harmunite (CaFe2O4): theory against experiment

### Heat capacity at 300 K
| source | value | notes |
|---|---|---|
| experiment | 153.6 J/(mol K) | heat capacity, 298 K |
| experiment | 153.7 J/(mol K) | heat capacity, 300 K |
| experiment | 153 J/(mol K) | heat capacity, 300 K |
| hybrid HSE06, quasi-harmonic to first order, at constant pressure, with the electrons' part, if any | 141.4 J/(K mol CaFe2O4) | calculated |

### Highest zone-center phonon (calculated without LO-TO splitting)
| source | value | notes |
|---|---|---|
| experiment | 661 cm⁻¹ | single crystal, 20 K, polarized Raman scattering |
| r2SCAN+U | 646 cm⁻¹ | calculated |

### Density
| source | value | notes |
|---|---|---|
| experiment | 4.81 g/cm³ | - |
| experiment | 4.68 g/cm³ | - |
| r2SCAN+U+rVV10 | 4.84 g/cm³ | calculated |
| DFT-r2SCAN | 4.84 g/cm³ | calculated |
| r2SCAN+U | 4.8 g/cm³ | calculated |